CoSn(BO3)2 (space group R-3)
functional: GGA-PBE
D_calc: 4.94 g cm⁻³
signed distance to the hull of all other phases (positive above): 43 meV per atom
atomisation energy per atom: 5.75 eV per atom

YBC (space group Cmcm)
functional: r2SCAN+rVV10
α_sol (flat surface): 53 %
plasmonic quality factor −ε_1/ε_2 at 633 nm: 0.00
reflectivity at 633 nm: 45 %
daylight transmittance at a film thickness of 10 nm: 37 %
difference in reflectivity between polarization directions at a wavelength of 633 nm: 20 points
imaginary part of the interband dielectric function averaged over 800–2500 nm: 14.9

NaAcCu2Sb2 (space group P-3m1)
functional: r2SCAN meta-GGA
D_calc: 6.84 g cm⁻³
atomisation energy per atom: 3.55 eV per atom
density of states at the Fermi level: 0.11 per eV per atom

rock salt zirconium nitride (space group Fm-3m)
functional: GGA-PBEsol
D_calc: 7.409 g cm⁻³
average nearest-neighbor distance: 2.276 Å
length of lattice vector a: 4.552 Å
average distance from the N site to its 6 nearest neighbors: 2.276 Å
expt.: density 7.1 g/cm³ (listed as bulk density), a = 4.577 Å (fcc)

zinc-blende ZnS (space group F-43m), at 3 GPa
functional: GGA-PBEsol
cell volume per atom: 18.6 Å^3/atom
expt.: ZnS (F-43m) at ambient pressure: volume 20.51 Å³/atom (diffraction)

B2 ruthenium aluminide (space group Pm-3m), +4.5% [110]/[001] shear strain
functional: GGA-PBEsol
average nearest-neighbor distance: 2.522 Å
smallest first-neighbour distance of ruthenium: 2.522 Å
longest Ru–neighbour distance in the first coordination sphere: 2.632 Å

A15 trimolybdenum silicide
functional: GGA-PBEsol
EPC constant λ: 0.408
mean free path of electrons at 300 K: 7.636 nm

Ti3Nb2C (space group I4/mmm)
functional: r2SCAN meta-GGA
cell volume per atom: 15.3 Å^3/atom